{"formula": "La3Ta2O2N5", "sg": "I4/mmm", "xc": "r2SCAN shifted to the HSE06 gap", "n(0)": 2.91, "high-frequency dielectric constant": 8.45, "index of refraction at 589 nm": 2.97, "static electronic birefringence": 0.331, "optical anisotropy Δn (589 nm)": 0.162, "threshold energy for direct absorption of 1 per micrometer [eV]": 1.42}
{"formula": "Ca4S3Cl2", "sg": "C2/m", "xc": "r2SCAN+rVV10 shifted to the HSE06 gap", "n(0)": 1.93, "high-frequency dielectric constant": 3.74, "index of refraction at 589 nm": 1.99, "static electronic birefringence": 0.055, "optical anisotropy Δn (589 nm)": 0.066, "Abbe number (ν_d)": 24}
{"formula": "MgCoCr4O8", "sg": "I-4m2", "xc": "r2SCAN+U shifted to the HSE06 gap", "n(0)": 2.05, "high-frequency dielectric constant": 4.19, "index of refraction at 589 nm": 2.10, "Abbe number (ν_d)": 31, "threshold energy for direct absorption of 1 per micrometer [eV]": 4.59, "calculated absorption onset relative to the band gap [eV]": 0.18}
{"formula": "tetragonal AgI", "sg": "P4/nmm", "xc": "r2SCAN+rVV10 shifted to the HSE06 gap", "n(0)": 2.28, "high-frequency dielectric constant": 5.20, "index of refraction at 589 nm": 2.42, "static electronic birefringence": 0.084, "optical anisotropy Δn (589 nm)": 0.082, "threshold energy for direct absorption of 1 per micrometer [eV]": 2.42, "lab value": "AgI (iodyrite, P63mc): size of the birefringence = 0.01 (single crystal, at 589 nm); AgI (phase not stated): refractive index = 2.22; AgI (zincblende, F-43m): electronic permittivity = 4.9"}
{"formula": "Rb2RuF8", "sg": "C2/m", "xc": "r2SCAN shifted to the HSE06 gap", "n(0)": 1.52, "high-frequency dielectric constant": 2.32, "index of refraction at 589 nm": 1.55, "static electronic birefringence": 0.119, "optical anisotropy Δn (589 nm)": 0.143, "Abbe number (ν_d)": 23}
{"formula": "NdTbCl3", "sg": "C2/m", "xc": "r2SCAN+rVV10 shifted to the HSE06 gap", "n(0)": 2.77, "high-frequency dielectric constant": 7.68, "index of refraction at 589 nm": 2.26, "static electronic birefringence": 0.317, "optical anisotropy Δn (589 nm)": 1.036, "threshold energy for direct absorption of 1 per micrometer [eV]": 1.22}
{"formula": "C14H10BrN3O3", "sg": "P1", "xc": "r2SCAN+rVV10 shifted to the HSE06 gap", "n(0)": 1.89, "high-frequency dielectric constant": 3.59, "index of refraction at 589 nm": 2.00, "static electronic birefringence": 0.659, "optical anisotropy Δn (589 nm)": 0.819, "Abbe number (ν_d)": 9.2}
{"formula": "Na4CuO3", "sg": "Cc", "xc": "r2SCAN shifted to the HSE06 gap", "n(0)": 1.71, "high-frequency dielectric constant": 2.92, "index of refraction at 589 nm": 1.77, "static electronic birefringence": 0.159, "optical anisotropy Δn (589 nm)": 0.216, "Abbe number (ν_d)": 12}
{"formula": "In2GeSe", "sg": "I-42d", "xc": "r2SCAN+rVV10 shifted to the HSE06 gap", "n(0)": 3.52, "high-frequency dielectric constant": 12.4, "index of refraction at 589 nm": 4.42, "static electronic birefringence": 0.109, "optical anisotropy Δn (589 nm)": 0.182, "threshold energy for direct absorption of 1 per micrometer [eV]": 0.56}
{"formula": "Cr2S3", "sg": "P21/m", "xc": "r2SCAN shifted to the HSE06 gap", "n(0)": 3.09, "high-frequency dielectric constant": 9.54, "index of refraction at 589 nm": 3.89, "static electronic birefringence": 0.208, "optical anisotropy Δn (589 nm)": 0.456, "threshold energy for direct absorption of 1 per micrometer [eV]": 2.11}
{"formula": "CaTe2O5", "sg": "Pbcn", "xc": "r2SCAN shifted to the HSE06 gap", "n(0)": 1.92, "high-frequency dielectric constant": 3.69, "index of refraction at 589 nm": 1.98, "static electronic birefringence": 0.040, "optical anisotropy Δn (589 nm)": 0.045, "Abbe number (ν_d)": 23}
{"formula": "Tl5LaSe4", "sg": "C2/m", "xc": "r2SCAN+rVV10 shifted to the HSE06 gap", "n(0)": 3.19, "high-frequency dielectric constant": 10.2, "index of refraction at 589 nm": 3.94, "static electronic birefringence": 0.136, "optical anisotropy Δn (589 nm)": 0.282, "threshold energy for direct absorption of 1 per micrometer [eV]": 1.70}
{"formula": "Zn6VO4(PO4)3", "sg": "P1", "xc": "r2SCAN shifted to the HSE06 gap", "n(0)": 1.71, "high-frequency dielectric constant": 2.92, "index of refraction at 589 nm": 1.73, "static electronic birefringence": 0.048, "optical anisotropy Δn (589 nm)": 0.052, "Abbe number (ν_d)": 43}
{"formula": "SrB2O4", "sg": "Pbcn", "xc": "r2SCAN shifted to the HSE06 gap", "n(0)": 1.61, "high-frequency dielectric constant": 2.59, "index of refraction at 589 nm": 1.62, "static electronic birefringence": 0.101, "optical anisotropy Δn (589 nm)": 0.105, "Abbe number (ν_d)": 73, "lab value": "refractive index = 1.65 (powder, at 589 nm, middle principal value, grain immersion)"}
{"formula": "Ba2Mg(OH)6", "sg": "P21/c", "xc": "r2SCAN shifted to the HSE06 gap", "n(0)": 1.69, "high-frequency dielectric constant": 2.86, "index of refraction at 589 nm": 1.71, "static electronic birefringence": 0.017, "optical anisotropy Δn (589 nm)": 0.017, "Abbe number (ν_d)": 59}
{"formula": "C10H20N2O3", "sg": "P1", "xc": "r2SCAN+rVV10 shifted to the HSE06 gap", "n(0)": 1.56, "high-frequency dielectric constant": 2.44, "index of refraction at 589 nm": 1.58, "static electronic birefringence": 0.087, "optical anisotropy Δn (589 nm)": 0.093, "Abbe number (ν_d)": 60}
{"formula": "Na2NdBiS4", "sg": "P2/m", "xc": "r2SCAN shifted to the HSE06 gap", "n(0)": 2.54, "high-frequency dielectric constant": 6.47, "index of refraction at 589 nm": 2.75, "static electronic birefringence": 0.189, "optical anisotropy Δn (589 nm)": 0.259, "Abbe number (ν_d)": 9.3}
{"formula": "Li3LaNp2S6", "sg": "C2/m", "xc": "r2SCAN shifted to the HSE06 gap", "n(0)": 2.54, "high-frequency dielectric constant": 6.44, "index of refraction at 589 nm": 3.04, "static electronic birefringence": 0.394, "optical anisotropy Δn (589 nm)": 0.839, "threshold energy for direct absorption of 1 per micrometer [eV]": 1.82}
{"formula": "C13H17FO2", "sg": "C2", "xc": "r2SCAN+rVV10 shifted to the HSE06 gap", "n(0)": 1.63, "high-frequency dielectric constant": 2.67, "index of refraction at 589 nm": 1.66, "static electronic birefringence": 0.139, "optical anisotropy Δn (589 nm)": 0.155, "Abbe number (ν_d)": 36}
{"formula": "ordered Bi2Se1.5S1.5", "sg": "Pmc21", "xc": "r2SCAN shifted to the HSE06 gap + SOC", "n(0)": 3.93, "high-frequency dielectric constant": 15.4, "index of refraction at 589 nm": 5.07, "static electronic birefringence": 0.432, "optical anisotropy Δn (589 nm)": 0.632, "threshold energy for direct absorption of 1 per micrometer [eV]": 1.27}
{"formula": "C11H10ClN3O", "sg": "P-1", "xc": "r2SCAN+rVV10 shifted to the HSE06 gap", "n(0)": 1.80, "high-frequency dielectric constant": 3.24, "index of refraction at 589 nm": 1.85, "static electronic birefringence": 0.446, "optical anisotropy Δn (589 nm)": 0.511, "Abbe number (ν_d)": 21}
{"formula": "LaAg5F8", "sg": "I-4m2", "xc": "r2SCAN shifted to the HSE06 gap", "n(0)": 1.76, "high-frequency dielectric constant": 3.09, "index of refraction at 589 nm": 1.79, "static electronic birefringence": 0.010, "optical anisotropy Δn (589 nm)": 0.019, "Abbe number (ν_d)": 24}
{"formula": "NaTlS2", "sg": "R-3m", "xc": "r2SCAN shifted to the HSE06 gap", "n(0)": 2.65, "high-frequency dielectric constant": 7.01, "index of refraction at 589 nm": 3.02, "static electronic birefringence": 0.134, "optical anisotropy Δn (589 nm)": 0.192, "threshold energy for direct absorption of 1 per micrometer [eV]": 2.22}
{"formula": "YBi2FeO6", "sg": "R3", "xc": "r2SCAN+U shifted to the HSE06 gap", "n(0)": 2.30, "high-frequency dielectric constant": 5.27, "index of refraction at 589 nm": 2.39, "static electronic birefringence": 0.067, "optical anisotropy Δn (589 nm)": 0.087, "Abbe number (ν_d)": 18}
{"formula": "NaAcS2", "sg": "I41/amd", "xc": "r2SCAN+rVV10 shifted to the HSE06 gap", "n(0)": 2.15, "high-frequency dielectric constant": 4.63, "index of refraction at 589 nm": 2.24, "static electronic birefringence": 0.002, "optical anisotropy Δn (589 nm)": 0.003, "Abbe number (ν_d)": 17}
{"formula": "BaTiOF4", "sg": "Pbcm", "xc": "r2SCAN shifted to the HSE06 gap", "n(0)": 1.73, "high-frequency dielectric constant": 2.99, "index of refraction at 589 nm": 1.76, "static electronic birefringence": 0.110, "optical anisotropy Δn (589 nm)": 0.127, "Abbe number (ν_d)": 37}
{"formula": "RbNa2BiCl6", "sg": "R3", "xc": "r2SCAN shifted to the HSE06 gap + SOC", "n(0)": 1.80, "high-frequency dielectric constant": 3.25, "index of refraction at 589 nm": 1.87, "static electronic birefringence": 0.012, "optical anisotropy Δn (589 nm)": 0.016, "Abbe number (ν_d)": 17}
{"formula": "Li3TiV4O8", "sg": "C2/m", "xc": "r2SCAN+U shifted to the HSE06 gap", "n(0)": 2.74, "high-frequency dielectric constant": 7.51, "index of refraction at 589 nm": 2.32, "static electronic birefringence": 0.945, "optical anisotropy Δn (589 nm)": 1.007, "threshold energy for direct absorption of 1 per micrometer [eV]": 1.30}
{"formula": "Ba2Fe2O5", "sg": "Imma", "xc": "r2SCAN+U shifted to the HSE06 gap", "n(0)": 2.14, "high-frequency dielectric constant": 4.56, "index of refraction at 589 nm": 2.23, "static electronic birefringence": 0.024, "optical anisotropy Δn (589 nm)": 0.028, "Abbe number (ν_d)": 15}
{"formula": "Tl2Cr3O12", "sg": "Pbcn", "xc": "r2SCAN shifted to the HSE06 gap", "n(0)": 2.18, "high-frequency dielectric constant": 4.76, "index of refraction at 589 nm": 2.30, "static electronic birefringence": 0.016, "optical anisotropy Δn (589 nm)": 0.020, "Abbe number (ν_d)": 13}
{"formula": "Li2PbCl4", "sg": "I-42d", "xc": "r2SCAN shifted to the HSE06 gap + SOC", "n(0)": 1.90, "high-frequency dielectric constant": 3.60, "index of refraction at 589 nm": 1.96, "static electronic birefringence": 0.056, "optical anisotropy Δn (589 nm)": 0.066, "Abbe number (ν_d)": 21}
{"formula": "Y2FePuO8", "sg": "Cmmm", "xc": "r2SCAN+U shifted to the HSE06 gap", "n(0)": 2.30, "high-frequency dielectric constant": 5.31, "index of refraction at 589 nm": 2.51, "static electronic birefringence": 0.340, "optical anisotropy Δn (589 nm)": 0.510, "threshold energy for direct absorption of 1 per micrometer [eV]": 2.72}